Simulation summary

Crystal, Symmetry, Case, Method, Calculated smallest direct gap [eV], measured
PbBiO2F, P21/m, -, HSE06, 3.482, -
CdPbF6, R-3, -, QSGW, 7.394, -
KPN2, Fd-3m, -, r²SCAN, 3.211, -
InGaAl2N4, P3m1, -, HSE06, 2.310, -
BaYS2F, P4/mmm, -, LDA, 1.932, -
K2NaBi, F-43m, -, HSEsol, 0.480, -
ZnIn2Se4, R3m, -, r2SCAN+D3(BJ), 0.329, "ZnIn2Se4 (alloy, I-42m): smallest direct gap 1.82 eV"
Sc6InBAl4N12, Cm, -, GW (G0W0 from r2SCAN), 3.102, -
C6H5ClN2, P-1, -, HSE06+D3(BJ), 3.555, -
(100)-oriented HgZn2Te3 surface, I-4m2, thickness t = 8.8 Å, HSE06, 1.968, -
Mo2SSe2Te, P3m1, -, GW (G0W0 from HSE06), 1.171, -
LaPO4, I41/a, on the lattice of LaAsO4, r2SCAN+D3(BJ)-ATM, 4.494, unstrained LaPO4 (P21/c): optical gap 8.0 eV (host exciton creation energy near 10 K)
Pb3CdTe4, R-3m, -1.2% biaxial strain parallel to (0001), HSE12+SOC, 0.581, -
MgHg3SeTe3, R3m, -, B1WC, 0.451, -
Ge6STe5, C2/m, -, HSE06, 0.405, -
NiO2, P63mc, -, TASK, 1.679, -
LaZrSbO6, P312, -, HSE06, 4.987, -
NaMgBiI6, P312, -, LDA, 2.562, -
CdZn3Se2Te2, Cm, "+3.6% biaxial strain in the (001) plane, other dimensions held", revPBE0, 1.948, -
TlZn2I5, C2, -, HSE06, 4.139, -
LiIn2AsS2, I-4m2, -, r²SCAN, 1.142, -
rhombohedral perovskite lanthanum aluminate, -, "ε_biax = +2% in the (10-10) plane, all other strains zero", CAM-B3LYP, 8.773, "unstrained LaAlO3 (perovskite, R-3c): band gap 5.6 eV"
moissanite-6H (silicon carbide), -, -, DD-PBE0, 4.189, "SiC (cubic, F-43m): smallest direct gap 6.0 eV (300 K)"
Mg2Cd3S4Te, R3m, -, HSE06, 1.248, -